Calculated properties

Rb2FeF5 in #123 by PET-OMat-S (machine-learned potential) -> volume per atom 20.3 Å³/atom; vs lab value: Rb2FeF5 (Pnma): volume = 16.48 Å³/atom (diffraction)
W3Ta in #223 by LDA -> volume per atom 16.1 Å³/atom
LaPaTi2N4 in #59 by r²SCAN -> volume per atom 13.2 Å³/atom
Ti2MoC2N in #44 by MACE-MPA-0 (machine-learned potential) -> volume per atom 10.0 Å³/atom
Ti4Cd3Hg in #139 by BEEF-vdW -> volume per atom 19.4 Å³/atom
Cu3AgZn in #15 by PBEsol -> volume per atom 12.8 Å³/atom
AgNi2O4 in R-3m by r2SCAN+U -> volume per atom 10.8 Å³/atom
Ti4InGeN2 in #187 by PBEsol -> volume per atom 13.2 Å³/atom
NiGeO3 in #155, R32 order with 75% unlike pairs by PBEsol -> volume per atom 9.5 Å³/atom
Co2AlSi in Fm-3m, +1.6% biaxial strain in the (110) plane by LDA -> volume per atom 10.7 Å³/atom
C6H12AgN2O8 in P-1 by r2SCAN+D3(BJ) -> volume per atom 9.1 Å³/atom
TiNi2As2 in #164 by HSE06 -> volume per atom 14.7 Å³/atom